Within HSE06, K2CdPb (space group Cmcm) is found to have a calculated Eg of 0.21 eV.
Within PBEsol, Ag4CuNiSn2 (space group P-4m2) is found to have a ΔEf of -0.03 eV/atom.
CuMnGaS3 (space group Cm) was studied in r2SCAN, where its cell volume per atom equals 19.5 A^3/atom.
Within PBEsol, RhO2 (space group P42/mnm) is found to have a theoretical density of 7.295 g cm⁻³, a ⟨dNN⟩ of 1.939 Å, an a of 4.466 Å, a c-axis length of 3.078 Å and an average distance from the Rh site to its 6 nearest neighbors of 1.955 Å. Experimentally, it has a density of 7.2 g/cm³ (tetragonal, 298 K) and a = 4.486, c = 3.088 Å (rutile).
Ba2Cl6Zn (space group P2_1, no. 4) was studied in a hybrid's calculation of manganese's light (HSE06 ΔSCF on r2SCAN+U's structure, scaled to measurement), where its photon energy of Mn(II) emission equals 1.86 eV.
lithium fluoride (LiF) (+1% strain applied along the [001] axis) was studied in PBEsol, where its theoretical density equals 2.673 g cm⁻³, its ⟨dNN⟩ equals 1.996 Å, its min. F–1NN distance equals 1.996 Å, its longest center-to-vertex distance in the F coordination polyhedron equals 2.022 Å and its average Poisson strain equals -0.249 %. Experimentally, unstrained LiF (Fm-3m) has a density of 2.64 g/cm³ (single crystal, 295.4 K).
molybdenum (Mo) (biaxial ε∥ = -0.8%, (001) plane) was studied in r2SCAN, where its DOS near EF (about ±0.2 eV) equals 0.565 states/eV per atom, its Fermi-surface average of vF equals 8.356 10⁵ m/s, its direction-averaged ωp equals 8.764 eV, its free-carrier plasma energy in the ab plane equals 8.789 eV, its c-axis unscreened plasma energy equals 8.712 eV and its bulk resistivity × MFP, directional mean equals 6.152 10⁻¹⁶ Ω m². In the lab, Mo (Im-3m) shows a product of resistivity and mean free path of 6.2 10⁻¹⁶ Ω m² (film, 295 K, by Fuchs' model, Fuchs-Sondheimer fit of resistivity against thickness). In the lab, unstrained Mo (Im-3m) shows a plasma energy of 7.2 eV (295 K, Drude fit) and a plasma energy of 7.5 eV.
antifluorite disodium sulfide (space group Fm-3m, no. 225) ((001) in-plane biaxial strain of +2%, no out-of-plane cell relaxation) was studied in GW (G₀W₀@PBEsol), where its calculated lowest direct bandgap equals 4.044 eV.